Computed values

- WC-type NbN in P-6m2, -1% biaxial strain in the (11-20) plane: PET-OMAD-S (machine-learned potential) mean atomic volume 10.5 Å^3/atom [measured: unstrained NbN (P-6m2): volume = 10.44 Å³/atom (diffraction)]
- monoclinic K₂Zn(CO₃)₂ in #12: r2SCAN meta-GGA mean atomic volume 12.0 Å^3/atom
- rutile SnO2 in P42/mnm: DFT (PBE) mean atomic volume 12.6 Å^3/atom [measured: volume = 11.91 Å³/atom (diffraction)]
- rock-salt BaSe, -3% uniaxial strain along [111]: DFT (PBEsol) mean atomic volume 35.0 Å^3/atom [measured: unstrained BaSe (Fm-3m): volume = 35.94 Å³/atom (diffraction)]
- rutile-type RhO₂, -4.5% biaxial strain in the (110) plane: PET-MAD-S 1.6 (machine-learned potential) mean atomic volume 9.7 Å^3/atom
- orthorhombic NbNiAl in #63: r2SCAN+rVV10 mean atomic volume 13.9 Å^3/atom
- AuGaGeSe4 in I-4: r2SCAN+rVV10 mean atomic volume 24.4 Å^3/atom
- KFe3SiO7 in P3: r2SCAN+U mean atomic volume 12.6 Å^3/atom
- trigonal AlBN₂ in #156, -1.5% uniaxial strain along [1-100]: PET-OMat-S (machine-learned potential) mean atomic volume 8.3 Å^3/atom
- cubic ThB₆ in #221: r2SCAN meta-GGA mean atomic volume 9.9 Å^3/atom [measured: volume = 9.80 Å³/atom (diffraction)]
- tetragonal CdZnSe₂ in #115: Stillinger-Weber (force field) mean atomic volume 25.1 Å^3/atom
- cubic TaV in #221: r2SCAN meta-GGA mean atomic volume 15.9 Å^3/atom
- rhombohedral AlBNAs in #160, -3% biaxial strain in the (0001) plane: PET-OMat-S (machine-learned potential) mean atomic volume 12.0 Å^3/atom
- GaAs: PET-OMat-S (machine-learned potential) mean atomic volume 23.8 Å^3/atom [measured: volume = 22.59 Å³/atom (diffraction)]
- Na3AcI6 in C2: r2SCAN+rVV10 mean atomic volume 40.0 Å^3/atom
- tetragonal RbMg₄Sb₃ in #123: r2SCAN meta-GGA mean atomic volume 31.4 Å^3/atom
- LiAuTe in P63mc: r2SCAN+rVV10 mean atomic volume 21.9 Å^3/atom
- monoclinic Mn₂MoO₄ in #15: r2SCAN+U+rVV10 mean atomic volume 12.1 Å^3/atom
- tetragonal ThNi₅Be₄Si₄ in #140: r2SCAN meta-GGA mean atomic volume 11.8 Å^3/atom
- K2NiF6 in Fm-3m: HSE06 hybrid DFT mean atomic volume 15.4 Å^3/atom
- CsBaP in P4/nmm: r2SCAN meta-GGA mean atomic volume 43.1 Å^3/atom
- anhydrite (CaSO4) in Cmcm: MACE-MPA-0 (machine-learned potential) mean atomic volume 13.2 Å^3/atom [measured: volume = 12.72 Å³/atom (diffraction)]
- triclinic PbCl₂·2H₂O in #1: r2SCAN+rVV10 mean atomic volume 15.5 Å^3/atom
- cubic NaI in #225: DFT (PBE) mean atomic volume 34.9 Å^3/atom [measured: volume = 33.90 Å³/atom (diffraction)]
- zinc-blende BeSe in F-43m, at 4 GPa: PET-OMAD-S (machine-learned potential) mean atomic volume 16.1 Å^3/atom
- trigonal ScGaAlN₃ in #156: PET-MAD-S 1.6 (machine-learned potential) mean atomic volume 9.6 Å^3/atom
- trigonal NaIrPbH₆ in #156: r2SCAN meta-GGA mean atomic volume 11.8 Å^3/atom
- delafossite CuScO2 in R-3m: DFT (PBEsol) mean atomic volume 12.5 Å^3/atom [measured: volume = 12.75 Å³/atom (diffraction)]
- cubic TiNb₂Mo in #225: r2SCAN meta-GGA mean atomic volume 17.1 Å^3/atom
- orthorhombic CuF₄ in #64: r2SCAN meta-GGA mean atomic volume 11.6 Å^3/atom
- TiN: DFT-LDA mean atomic volume 9.1 Å^3/atom [measured: volume = 9.51 Å³/atom (diffraction)]
- ScCr2F7 in C2/m: r2SCAN+U mean atomic volume 13.9 Å^3/atom